Calculated properties

alpha-Sr2VO4 (space group I4/mmm) by PBEsol+U (remark: without LO-TO splitting) -> highest phonon wavenumber at q = 0 (without LO–TO splitting) 587 cm^-1; vs observed: highest zone-centre phonon 612 cm⁻¹ (tetragonal K2NiF4-type, ceramic, 13 K, infrared reflectivity)
Co2CuPtNi2Si6 (space group Pc, monoclinic), 2 + 2 superlattice by r²SCAN -> E_form -0.26 eV/atom
Mg8Ni2Pt (space group C2/m, monoclinic) by r²SCAN -> interband contribution to ε2 at 3 eV 8.3, interband contribution to ε2 at 5 eV 3.1
MgSn (space group C2/m, monoclinic) by r²SCAN -> bulk resistivity times mean free path along the axis where the product is largest 17.0 ×10⁻¹⁶ Ω m²